## Si4C3Ge [Amm2], neutral Ge-site vacancy, 32 atoms/cell
r²SCAN+D3(BJ) results
density of states within about 0.4 eV of the Fermi level: 0.103 states/eV per atom

## LaY3Ag2 [P4/mmm], +2.4% [110] uniaxial strain
r²SCAN results
mean transverse strain: -0.742 %

## Zn3TeSe2 [Cc], Se antisite on the Te site, in the growth limit that most favours this defect
r²SCAN+rVV10 with HSE06 band edges results
formation energy with Fermi level in mid gap: 0.07 eV

## Au6InGa [P4/mmm]
r²SCAN results
bulk modulus: 130 GPa

## Li2LaGdF8 [I-4]
HSE results
theoretical least direct gap: 9.88 eV

## beta-HgS, +3.6% [110] uniaxial strain
r²SCAN results
theoretical band gap: 0.00 eV
observed: HgS (F-43m): optical gap = 0.54 eV (film, absorption edge from transmission and reflection)

## CoBeSi [P4/nmm]
r²SCAN results
remark: the magnetic order is undecided
net magnetic moment: 0.09 μB per atom

## Cu2CdGeTeS3 [Cm], Fe at the Cu position
r²SCAN with HSE06 band edges results
zero phonon line (hole capture at charge 0): 0.92 eV
relaxation energy (hole capture at charge 0): 0.11 eV
emission peak if radiative (hole capture at charge 0): 0.81 eV
emission width at 300 K (hole capture at charge 0): 0.17 eV